Simulation summary

We ran r²SCAN on K4BaV6O18 in R3c and found that its average volume per atom is 17.2 Å³ per atom. We ran GGA-PBEsol on ZrCu2Sn in P6_3/mmc (under biaxial strain of -3.6% in the (0001) plane) and found that its average volume per atom is 15.9 Å³ per atom. When Sr2Rh4InSb3 in P-4m2 is calculated with r²SCAN, the average volume per atom is 22.0 Å³ per atom. We ran HSE on tetragonal zircon bismuth vanadate in I4_1/amd (under biaxial strain of +0.8% in the (100) plane) and found that its average volume per atom is 14.4 Å³ per atom. Experimentally, unstrained BiVO4 (I41/amd) has a volume of 14.63 Å³/atom (diffraction). When Mo2Ir3Co3 in P-6m2 is calculated with GGA-PBEsol, the average volume per atom is 12.9 Å³ per atom. We ran r²SCAN on KY2Ti2O5S2 in P4/mmm and found that its average volume per atom is 17.0 Å³ per atom. In the lab, it shows a volume of 17.11 Å³/atom (diffraction). We ran SevenNet-l3i5 (machine-learned potential) on TaNiPt in Amm2 (1 + 1 superlattice) and found that its average volume per atom is 14.9 Å³ per atom. When Ca2CoCuN2 in Pmmm is calculated with GGA-PBEsol, the average volume per atom is 14.6 Å³ per atom. We ran GGA-PBEsol on Hf3PbO8 in I-42m and found that its average volume per atom is 11.4 Å³ per atom. We ran DFT-LDA on discandium carbide in P-3m1 (16 GPa) and found that its average volume per atom is 14.7 Å³ per atom. We ran r2SCAN+U+rVV10 on ferric arsenate in Pnma and found that its average volume per atom is 12.2 Å³ per atom. In experiments on FeAsO4 (P21/c), the volume is 12.36 Å³/atom (diffraction). We ran r2SCAN+rVV10 on C32H30S2 in P-1 and found that its average volume per atom is 9.6 Å³ per atom. We ran r²SCAN on TlSmMo2O8 in P4/nnc and found that its average volume per atom is 15.5 Å³ per atom. We ran MACE-MPA-0 (machine-learned potential) on ordered Cd0.4Zn0.6Se in I-4m2 and found that its average volume per atom is 26.2 Å³ per atom. We ran r²SCAN on PbO2 in Pnma (+3% uniaxial strain along [010]) and found that its average volume per atom is 13.5 Å³ per atom. Measurements on unstrained PbO2 (P42/mnm) find a volume of 13.87 Å³/atom (diffraction). When Zr5ZnSb3 in P6_3/mcm is calculated with r²SCAN, the average volume per atom is 21.0 Å³ per atom. When Cd2HgSSe2 in P3m1 is calculated with HSE03, the average volume per atom is 28.0 Å³ per atom. When TaRh2B4 in Immm (+1.5% strain applied along the [001] axis) is calculated with r²SCAN, the average volume per atom is 9.5 Å³ per atom. We ran r2SCAN+rVV10 on Cs2ZnGeCl6 in Fm-3m and found that its average volume per atom is 26.6 Å³ per atom. We ran r²SCAN on Sc3RhIn2AlGe2 in Amm2 and found that its average volume per atom is 18.9 Å³ per atom. When NiPtF6 in R-3 (under biaxial strain of -1.5% in the (10-10) plane) is calculated with r²SCAN, the average volume per atom is 11.7 Å³ per atom. In the lab, unstrained NiPtF6 (R-3) shows a volume of 12.00 Å³/atom (diffraction). When V4ZnC3 in P6_3/mmc is calculated with r²SCAN, the average volume per atom is 10.3 Å³ per atom. When Li2UO3 in Cmmm is calculated with r2SCAN+U, the average volume per atom is 12.8 Å³ per atom. We ran r2SCAN+rVV10 on Ta2WVTe8 in P3m1 (under biaxial strain of -1.6% in the (0001) plane) and found that its average volume per atom is 26.2 Å³ per atom. We ran PET-OMAD-S (machine-learned potential) on Zr2TiOs3 in P-3m1 and found that its average volume per atom is 16.3 Å³ per atom. We ran GGA-PBEsol on YCu2O4 in I4_1/a (under biaxial strain of +3% in the (001) plane) and found that its average volume per atom is 11.2 Å³ per atom. We ran r²SCAN on InAuAs2 in C2/m (under biaxial strain of +1.6% in the (001) plane) and found that its average volume per atom is 22.7 Å³ per atom. We ran HSE06+D3 on ZrSe2I2 in C2/m and found that its average volume per atom is 33.5 Å³ per atom. We ran r²SCAN on Ti11Fe4Zn9 in Cmmm and found that its average volume per atom is 14.7 Å³ per atom. We ran HSE06+D3 on BaBiS2F in P4/nmm and found that its average volume per atom is 23.7 Å³ per atom. We ran r²SCAN on Sc6RuIr5 in Cmmm and found that its average volume per atom is 16.5 Å³ per atom. When TaMn4Ru in F-43m (under biaxial strain of +2% in the (111) plane) is calculated with HSE, the average volume per atom is 12.3 Å³ per atom.